Laboratory data

When CaH8C2S2N2O4 (P3221, Z = 3, 293 K, diffraction) is measured, the unit cell volume is 694.7 Å³, or 12.19 Å³ per atom.
When LiFe6Ge5 (rhombohedral, R-3m, 72 atoms per cell, hexagonal axes) is measured, the unit cell volume is 963.1 Å³, or 13.38 Å³ per atom.
When RbMgCl3 (6H, P63/mmc, 30 atoms per cell, single crystal, X-ray diffraction) is measured, the unit cell volume is 766.3 Å³, or 25.54 Å³ per atom.
When H4CN3O (Pna21, 72 atoms per cell, 153 K, diffraction) is measured, the unit cell volume is 613.5 Å³, or 8.52 Å³ per atom.
Researchers measured MnH2Se2O8 (P21/c, 52 atoms per cell, diffraction) and found that its unit cell volume is 663.9 Å³, or 12.77 Å³ per atom.
Researchers measured Li2Mn2O4 (tetragonal, I41/amd, Z = 4, powder, X-ray diffraction) and found that its unit cell volume is 298.1 Å³, or 9.32 Å³ per atom.
Researchers measured Al2P3H12N3O12 (C2/c, 128 atoms per cell, 293 K, diffraction) and found that its unit cell volume is 1122 Å³, or 8.77 Å³ per atom.
Researchers measured Hf2Hg (I4/mmm, Z = 2) and found that its unit cell volume is 128.6 Å³, or 21.44 Å³ per atom.
When K3Mo2Cl9 (P63/m, 28 atoms per cell, diffraction) is measured, the unit cell volume is 725.5 Å³, or 25.91 Å³ per atom.
Researchers measured LaOCl (PbFCl type, P4/nmm, 6 atoms per cell) and found that its unit cell volume is 115.9 Å³, or 19.32 Å³ per atom.
Researchers measured CuH (P63mc, Z = 2, diffraction) and found that its unit cell volume is 33.44 Å³, or 8.36 Å³ per atom.
Researchers measured Pd3As (Fe3P type, I-4, 32 atoms per cell, powder X-ray diffraction) and found that its unit cell volume is 479.7 Å³, or 14.99 Å³ per atom.
Researchers measured ZrCr2 (MgZn2 type (C14), P63/mmc, Z = 4) and found that its unit cell volume is 185.7 Å³, or 15.48 Å³ per atom.
When Li5VP2O8F2 (P21/c, 72 atoms per cell, 150 K, diffraction) is measured, the unit cell volume is 711.7 Å³, or 9.89 Å³ per atom.
Researchers measured C6H8O2N3F (P212121, 80 atoms per cell, 150 K, diffraction) and found that its unit cell volume is 713.5 Å³, or 8.92 Å³ per atom.
Researchers measured LiF (Fm-3m, 8 atoms per cell) and found that its unit cell volume is 64.83 Å³, or 8.10 Å³ per atom.
When NiH (Fm-3m, Z = 4, powder, 120 K, neutron diffraction) is measured, the unit cell volume is 52.31 Å³, or 6.54 Å³ per atom.
When UCu5 (AuBe5 type, F-43m, 24 atoms per cell) is measured, the unit cell volume is 346.1 Å³, or 14.42 Å³ per atom.
When K5Eu2Si4O13F (P21/m, 50 atoms per cell, 293 K, diffraction) is measured, the unit cell volume is 756.3 Å³, or 15.13 Å³ per atom.
Researchers measured Fe3Sn (P63/mmc, Z = 2, powder X-ray diffraction) and found that its unit cell volume is 112.5 Å³, or 14.06 Å³ per atom.
Researchers measured Eu2VO4 (I4/mmm, 14 atoms per cell, diffraction) and found that its unit cell volume is 182.9 Å³, or 13.06 Å³ per atom.
Researchers measured C8H6ClN3O2S4 (P-1, 48 atoms per cell, 293 K, diffraction) and found that its unit cell volume is 666.7 Å³, or 13.89 Å³ per atom.
When Ce10Ga5Cl4 (I4/mcm, 76 atoms per cell, 293 K, diffraction) is measured, the unit cell volume is 2012 Å³, or 26.47 Å³ per atom.
Researchers measured CaBe2N2 (I4/mcm, Z = 4, diffraction) and found that its unit cell volume is 212.8 Å³, or 10.64 Å³ per atom.